First-principles data

formula & symmetry & case & expt. & functional & result \\
\hline
HfZr2NbN4 & P-6m2 & - & - & PBEsol & lowest q = 0 optical phonon frequency ν$_{opt}$ (minus sign if imaginary) 104.6 1/cm; ab-plane electron-phonon resistivity at 300 K 94.55 μΩ·cm; phonon-limited resistivity along the c axis at 300 K 15.43 μΩ·cm; total EPC strength λ 0.508; electron mean free path at 300 K 4.791 nm \\
epsilon-titanium hydride & - & applied [001]–[110] shear of +2.25% & - & PET-OMAD-S (machine-learned potential) & lowest q = 0 optical phonon frequency ν$_{opt}$ (minus sign if imaginary) 1144 1/cm \\
ordered Ta$_{0.75}$Nb$_{0.25}$C & Pm$\bar{3}$m, cubic & - & - & PBEsol & lowest q = 0 optical phonon frequency ν$_{opt}$ (minus sign if imaginary) 151.8 1/cm \\
B2 RuSc & - & biaxially strained by -1% in the (001) plane & - & r2SCAN & lowest q = 0 optical phonon frequency ν$_{opt}$ (minus sign if imaginary) 217.0 1/cm \\
YGa$_2$N$_3$ & I$\bar{4}$m2, tetragonal & - & - & PBEsol & lowest q = 0 optical phonon frequency ν$_{opt}$ (minus sign if imaginary) 120.4 1/cm; average high-frequency dielectric constant 6.958; long-wavelength index of refraction (isotropic average) 2.638 \\
TlYTe$_2$ & R$\bar{3}$m, rhombohedral & - & - & PBEsol & lowest q = 0 optical phonon frequency ν$_{opt}$ (minus sign if imaginary) 46.87 1/cm; mean κ$_{lat}$ (T = 300 K) 1.269 W/m-K; κ$_{lat}$ ⊥ c at 300 K 1.282 W/m-K; κ$_L$,c(300 K) 1.244 W/m-K; average lattice thermal conductivity of the isotopically pure crystal at 300 K 1.271 W/m-K \\
TiSiN & I4$_1$md, tetragonal & - & - & PET-OMat-S (machine-learned potential) & lowest q = 0 optical phonon frequency ν$_{opt}$ (minus sign if imaginary) -250.9 1/cm \\
MoNbCN & P3m1, trigonal & - & - & r2SCAN & lowest q = 0 optical phonon frequency ν$_{opt}$ (minus sign if imaginary) 195.2 1/cm; ab-plane electron-phonon resistivity at 300 K 40.70 μΩ·cm; phonon-limited resistivity along the c axis at 300 K 46.69 μΩ·cm; total EPC strength λ 0.414; electron mean free path at 300 K 5.543 nm \\
α-germanium telluride & - & ε$_{biax}$ = -3% in the (0001) plane, all other strains zero & - & r2SCAN & lowest q = 0 optical phonon frequency ν$_{opt}$ (minus sign if imaginary) 118.4 1/cm \\
antifluorite sodium oxide & - & at a pressure of 15 GPa & - & PBEsol & lowest q = 0 optical phonon frequency ν$_{opt}$ (minus sign if imaginary) 304.2 1/cm; mean κ$_{lat}$ (T = 300 K) 28.28 W/m-K; average lattice thermal conductivity of the isotopically pure crystal at 300 K 28.28 W/m-K \\
Co$_6$MoTi & P$\bar{6}$m2, hexagonal & - & - & PBEsol & lowest q = 0 optical phonon frequency ν$_{opt}$ (minus sign if imaginary) 149.2 1/cm; ab-plane electron-phonon resistivity at 300 K 14.73 μΩ·cm; phonon-limited resistivity along the c axis at 300 K 11.40 μΩ·cm; total EPC strength λ 0.217; electron mean free path at 300 K 7.845 nm \\
rock salt zirconium nitride & - & biaxially strained by -2% in the (001) plane & unstrained ZrN (Fm-3m): resistivity 21.1 μΩ cm (298 K), electron–phonon coupling constant 0.627 (by McMillan's formula from the critical temperature); unstrained ZrN (fcc, Fm-3m): resistivity 21 μΩ cm & PBEsol & lowest q = 0 optical phonon frequency ν$_{opt}$ (minus sign if imaginary) 479.3 1/cm; ab-plane electron-phonon resistivity at 300 K 9.123 μΩ·cm; phonon-limited resistivity along the c axis at 300 K 12.25 μΩ·cm; total EPC strength λ 0.663; electron mean free path at 300 K 6.741 nm \\